## CuPd2F6 in P21/c
DFT-r2SCAN results
mean atomic volume: 13 A^3/atom

## TaNb3V in C2/m
DFT-r2SCAN results
Fermi-level DOS including spin-orbit effects: 1.07 per eV per atom
cohesive energy including spin-orbit coupling: 6.22 eV/atom

## BeS in P63mc, (11-20) surface, ending in BeS over BeS, from the bulk band edges
DFT-r2SCAN results
valence band maximum below the vacuum level: 6.7 eV

## LaNi2(110) deposited on Ba3MgNb2O9(11-20)
r2SCAN+rVV10 with HSE06 band edges results
remark: this method failed a lab check: a barrier's change between two metals on one substrate
barrier height ΦBn: 0.133 eV
barrier height ΦBp: 4.13 eV

## wurtzite-stannite Cu2HgGeS4 in Pmn21, holes
HSE06 + SOC results
Seebeck coefficient at 600 K and a carrier concentration of 1e+18 cm⁻³: 658 uV/K
Seebeck coefficient at 600 K and a carrier concentration of 1e+19 cm⁻³: 461 uV/K
Seebeck coefficient at 600 K and a carrier concentration of 1e+20 cm⁻³: 270 uV/K
Seebeck coefficient at 600 K and a carrier concentration of 1e+21 cm⁻³: 114 uV/K

## NaO8Ta3 in Ibam, #72, Vac_Ta, Wyckoff position 8j (0.24, 0.26, 0), chemical potential limit giving the lowest defect formation energy
r2SCAN with HSE06 band edges results
remark: further charges may be stable
defect formation energy at mid-gap: 6.22 eV

## S3TeZn4 in P-4m2, #115
Stillinger-Weber (force field) results
mean atomic volume: 22 A^3/atom

## Ca4MgAl2Si3O14 in P1, electrons
HSE06 + SOC results
Seebeck coefficient at 900 K and a carrier concentration of 1e+18 cm⁻³: -540 uV/K
Seebeck coefficient at 900 K and a carrier concentration of 1e+19 cm⁻³: -343 uV/K
Seebeck coefficient at 900 K and a carrier concentration of 1e+20 cm⁻³: -160 uV/K

## AlAuCaSr in Amm2, #38
DFT-r2SCAN results
elastic constant C11: 54.0 GPa
elastic constant C12: 28.5 GPa
elastic constant C13: 24.7 GPa
elastic constant C22: 37.5 GPa
elastic constant C23: 33.1 GPa
elastic constant C33: 43.7 GPa

## TlDySe2 in R-3m, interstitial Dy, in the growth that favours it most
r2SCAN+rVV10 with HSE06 band edges results
defect formation energy at mid-gap: 3.20 eV

## CdPb3SnTe5 in R3m, #160, +1.6% isotropic strain within the (0001) plane
PET-OMAD-S (machine-learned potential) results
mean atomic volume: 32 A^3/atom

## pyrochlore Ho2O7Ru2
DFT-r2SCAN results
Curie-Weiss temperature ΘCW (4f moments not included): -438 K

## Ag0.75Cu2.25PSe4 in Pmn21, #31, random solid solution
DFT-HSE06 results
theoretical electronic band gap Eg with SOC included: 1.08 eV

## InGa2Bi2 in P4/mbm
r2SCAN+rVV10 results
theoretical electronic band gap Eg with SOC included: 0.00 eV

## Rh5Ti3 in Pbam, #55
DFT-r2SCAN results
Ti root mean square displacement (1D RMSD) at 298 K: 0.072 angstrom
Rh root mean square displacement (1D RMSD) at 298 K: 0.070 angstrom

## Cs3Sb2I9 in P-3m1
DFT-HSE06 results
length of lattice vector a: 8.619 angstrom
c lattice constant: 10.562 angstrom
experimental value: a = 8.407, c = 10.399 Å (layered polymorph, 300 K, powder XRD)